Calculated properties

Crystal; Space group; Case; Theory; Remark; Result; measured
rhombohedral Lu6MoO12; R-3; -2% uniaxial strain along [0001]; PBEsol; -; "hole conductivity effective mass (directional harmonic mean) 2.019 m_e; energy difference ΔE with respect to the unstrained lattice 3.992 meV atom⁻¹; uniaxial stress (+ tensile, − compressive) -4.891 GPa"; -
La4N2Te3; C2/c, monoclinic; -; r²SCAN; doubtful; hole conductivity effective mass (directional harmonic mean) 0.893 m_e; -
C5H5N3Te; P-1; -; MS1; doubtful; hole conductivity effective mass (directional harmonic mean) 2.067 m_e; -
MgGa2Te4; R-3m, rhombohedral; -; r²SCAN; -; hole conductivity effective mass (directional harmonic mean) 0.930 m_e; -
Cs2NaNF6; Fm-3m, cubic; -; r²SCAN+D4+SOC; doubtful; hole conductivity effective mass (directional harmonic mean) 7.240 m_e; -
delafossite copper(I) aluminate; R-3m, rhombohedral; -; r²SCAN; doubtful: two programs disagree under PBEsol; hole conductivity effective mass (directional harmonic mean) 2.476 m_e; hole mass = 0.9 m_e (delafossite 3R, single crystal, in the basal plane, 300 K, ARPES)
K2Li2PbO4; C2/m, monoclinic; -; PBEsol; doubtful; hole conductivity effective mass (directional harmonic mean) 2.809 m_e; -
BeSiSb2; I-42d, tetragonal; -; PBEsol; -; "hole conductivity effective mass (directional harmonic mean) 0.171 m_e; Voigt–Reuss–Hill shear modulus 41.06 GPa; E_Hill 101.0 GPa; single-crystal elastic constant C11 102.3 GPa; single-crystal elastic constant C12 43.00 GPa"; -
SrNiTeO6; P312, trigonal; -; r²SCAN+rVV10; -; hole conductivity effective mass (directional harmonic mean) 3.149 m_e; -
Mg2CdHgSeTe3; Pm; -; HSE06; -; "hole conductivity effective mass (directional harmonic mean) 0.393 m_e; energy relative to the composition-weighted average of Mg2Cd2SeTe3 and Mg2Hg2SeTe3 in their Pm forms 0.091 meV atom⁻¹"; -
BiInTeS2; Pm, monoclinic; -; LDA; doubtful; hole conductivity effective mass (directional harmonic mean) 0.342 m_e; -
zinc-blende Si0.5Sn0.5; -; +0.75% biaxial strain parallel to (111); PBEsol; doubtful: the gap is so narrow that the bands may be inverted; hole conductivity effective mass (directional harmonic mean) 0.074 m_e; -
RbKNaSb; P-6m2, hexagonal; -; PBEsol; -; "hole conductivity effective mass (directional harmonic mean) 0.688 m_e; Voigt–Reuss–Hill shear modulus 9.05 GPa; E_Hill 22.43 GPa; total-energy difference E − E_P-3m1 4.12 meV atom⁻¹; Poisson's ratio ν_H in the Hill approximation 0.239"; -
AuCuBi2O2S2; P-4m2, tetragonal; -; v2-sregTM; -; "hole conductivity effective mass (directional harmonic mean) 0.493 m_e; median photon energy of the optical transitions 4.062 eV"; -
ordered PbS0.2Se0.6Te0.2; I4mm, tetragonal; -; PBEsol; doubtful: the gap is so narrow that the bands may be inverted; hole conductivity effective mass (directional harmonic mean) 0.171 m_e; -
Li2TlAlSe4; I-4, tetragonal; -; vdW-DF-C09; -; "hole conductivity effective mass (directional harmonic mean) 0.477 m_e; Voigt–Reuss–Hill shear modulus 12.77 GPa; E_Hill 33.98 GPa; single-crystal elastic constant C11 42.16 GPa; single-crystal elastic constant C12 25.49 GPa"; -
C5H8S3; C2/c, monoclinic; -; HSE06+D3; doubtful; hole conductivity effective mass (directional harmonic mean) 3.465 m_e; -
Zr2Pd2InP; I-42d, tetragonal; -; PBEsol; doubtful; hole conductivity effective mass (directional harmonic mean) 0.488 m_e; -
Zn4SeTe3; R3m; -; PBEsol; -; "hole conductivity effective mass (directional harmonic mean) 0.187 m_e; Voigt–Reuss–Hill shear modulus 24.86 GPa; E_Hill 64.50 GPa; single-crystal elastic constant C11 91.36 GPa; single-crystal elastic constant C12 36.03 GPa"; -
ordered Sn0.5Si0.5O2; P312, trigonal; +1.5% biaxial strain parallel to (0001); PBEsol; doubtful; hole conductivity effective mass (directional harmonic mean) 4.215 m_e; -
ordered RbAl0.5Ga0.5S2; C2, monoclinic; SL with (m, n) = (1, 1); PBEsol; doubtful; hole conductivity effective mass (directional harmonic mean) 2.003 m_e; -
ordered Mg0.4Cd0.6S0.6Te0.4; R3m, rhombohedral; -; LDA; doubtful: the gap is so narrow that the bands may be inverted; hole conductivity effective mass (directional harmonic mean) 0.254 m_e; -
ScGaBi2S6; Pm, monoclinic; -; r²SCAN; -; "hole conductivity effective mass (directional harmonic mean) 0.769 m_e; frequency of the highest optical mode at Γ in the computed cell 355.0 cm-1; energy relative to the composition-weighted average of ScBiS3 and GaBiS3 in their P21/m forms 24.13 meV atom⁻¹"; -
BaZrS3; Cmmm; -; PBEsol; -; hole conductivity effective mass (directional harmonic mean) 0.475 m_e; -
tripotassium antimonide; P63/mmc, hexagonal; -; PBEsol; doubtful; hole conductivity effective mass (directional harmonic mean) 1.261 m_e; -
ZrTiHfS6; Cm, monoclinic; -; rVV10; -; hole conductivity effective mass (directional harmonic mean) 0.647 m_e; -
CdY2O4; Cmcm, orthorhombic; -; PBEsol; doubtful; hole conductivity effective mass (directional harmonic mean) 1.487 m_e; -
ordered RbO4I0.5Br0.5; I-4m2, tetragonal; -; PBEsol; -; hole conductivity effective mass (directional harmonic mean) 3.799 m_e; -
RbMgZnBO3Br2; R3, rhombohedral; -; PBEsol; doubtful; hole conductivity effective mass (directional harmonic mean) 2.091 m_e; -
Nb2Ru3Sn2; R3m, rhombohedral; -; r²SCAN; doubtful: the gap is so narrow that the bands may be inverted; hole conductivity effective mass (directional harmonic mean) 0.980 m_e; -
Na2NiO2; Immm; -1.5% biaxial strain in the (100) plane; PBEsol; doubtful; hole conductivity effective mass (directional harmonic mean) 3.461 m_e; -
Ca3MoO6; C2/m, monoclinic; -; LDA; doubtful; hole conductivity effective mass (directional harmonic mean) 4.251 m_e; -